First-principles data

According to PET-OMat-S (machine-learned potential), Sr₃Bi₂ in R3̄ has a Hill-averaged shear modulus G_H of 15.14 GPa, a polycrystalline Young's modulus (Hill) of 37.81 GPa, an elastic stiffness constant C11 of 49.38 GPa, an elastic stiffness constant C12 of 19.08 GPa, an elastic stiffness constant C13 of 13.28 GPa and an elastic stiffness constant C33 of 38.46 GPa.

At the r2SCAN+D3(BJ) level, Mo₂W₂Se₇S in Cm (-1% uniaxial strain along [001]) shows a wavenumber of the lowest-lying optical phonon at the Brillouin zone centre (negative if imaginary) of 24.63 cm^-1.

According to optB86b-vdW, Rh₃Ru in Pm3̄m has an E_form of 0.04 eV atom⁻¹.

According to HSE06 with spin–orbit coupling, free carriers (electrons) in SrAgAs in P6₃/mmc has a thermopower S with 1e+18 carriers/cm³ at 900 K of -195 uV/K, a thermopower S with 1e+19 carriers/cm³ at 900 K of -190 uV/K and a thermopower S with 1e+20 carriers/cm³ at 900 K of -166 uV/K.

According to r2SCAN, Hf₃TiN₅ in C2/m has a volumetric mass density of 10.64 g/cm3, an energy above the convex hull of competing phases of 18 meV atom⁻¹, an atomization energy per atom of 7.17 eV atom⁻¹ and a total density of states (TDOS) at E_F of 0.13 per eV per atom.

According to r2SCAN, Bi₃Ni₁₈AsS₁₆ in I4/mmm has a hyperbolic spectral bandwidth Δ(ħω) of 0.00 eV and an average interband ε₂ between 800 and 2500 nm of 41.

According to r2SCAN, rock salt RbCl has a lattice parameter a of 6.631 Å. Experimentally, it has a = 6.579 Å (diffraction).

According to r2SCAN+rVV10, K2AgSnBr6 in I4/m has a wavelength of the reflectance dip of 580 nm and a reflectivity at the dip wavelength of 8 %.

At the MACE-MPA-0 (machine-learned potential) level, Zr₄TiC₂Se in P6̄m2 shows a Hill-averaged shear modulus G_H of 55.81 GPa, a polycrystalline Young's modulus (Hill) of 146.9 GPa, an elastic stiffness constant C11 of 233.0 GPa, an elastic stiffness constant C12 of 90.11 GPa, an elastic stiffness constant C13 of 84.01 GPa and an elastic stiffness constant C33 of 217.2 GPa.

At the r2SCAN+U+rVV10 level, KCuSbI₆ in C2 shows a density of states at the Fermi level with spin-orbit coupling of 0.37 per eV per atom.

At the r2SCAN level, Mn₅Co₆Ge in Immm shows a N(E_F) of 0.53 per eV per atom.

At the r2SCAN level, HfScAu₈Zn₂ in P1̄ shows a wavenumber of the lowest-lying optical phonon at the Brillouin zone centre (negative if imaginary) of 39.99 cm^-1.